First-principles data

| Formula | Space group | System | Functional | Remark | Highest-frequency Γ mode without LO–TO splitting [cm^-1] | measured |
|---|---|---|---|---|---|---|
| zinc-blende SeZn | F-43m | - | PBEsol | without LO-TO splitting | 209 | highest zone-centre phonon 205 cm⁻¹ (zinc blende, powder, 300 K, Raman scattering) |
| corundum-type Ga2O3 | - | - | PBEsol | without LO-TO splitting | 669 | Ga2O3 (corundum, R-3c): highest zone-centre phonon 686.7 cm⁻¹ (film, Raman scattering) |
| ordered In0.5Ga0.5N | P3m1 | with the lattice vectors of InAlN2 | PBEsol | without LO-TO splitting | 680 | - |
| BeTe | F-43m | - | PBEsol | without LO-TO splitting | 473 | BeTe (F-43m): highest zone-centre phonon 461 cm⁻¹ (film, Raman scattering) |
| Al2TeO6 | P-31m | - | r2SCAN | without LO-TO splitting | 776 | - |
| AlCu | P-6m2 | uniaxial [0001] strain of -2.25% | r2SCAN | without LO-TO splitting | 339 | - |
| BrGe2P | - | atomically thin sheet, under an in-plane biaxial strain of +2% | PBEsol | without LO-TO splitting | 371 | - |
| InN2Y | R-3m | - | PET-OMat-S+D3(BJ) (machine-learned potential) | without LO-TO splitting | 572 | - |
| rock-salt BrRb | Fm-3m | - | PBEsol | without LO-TO splitting | 86 | BrRb (Fm-3m): highest zone-centre phonon 88 cm⁻¹ (film, far-infrared transmission) |
| B1 CdO | - | (111) biaxial strain, ε∥ = +1.5%, ε⊥ = 0 | PBE+D3(BJ) | without LO-TO splitting | 226 | unstrained CdO (rocksalt, Fm-3m): highest zone-centre phonon 262 cm⁻¹ (infrared measurements) |
| LiMgN | F-43m | - | PBEsol | without LO-TO splitting | 494 | - |
| InAl3As4 | P-43m | - | PBEsol | without LO-TO splitting | 360 | - |
| Al2As3B | I-4m2 | -1.5% biaxial strain parallel to (110) | PBEsol | without LO-TO splitting | 588 | - |
| O9PVZr2 | C2/m | - | r2SCAN | without LO-TO splitting | 1189 | - |
| Cs2LiYF6 | Fm-3m | - | r2SCAN | without LO-TO splitting | 447 | - |
| Cu6PtRh | P-6m2 | - | PBEsol | without LO-TO splitting | 257 | - |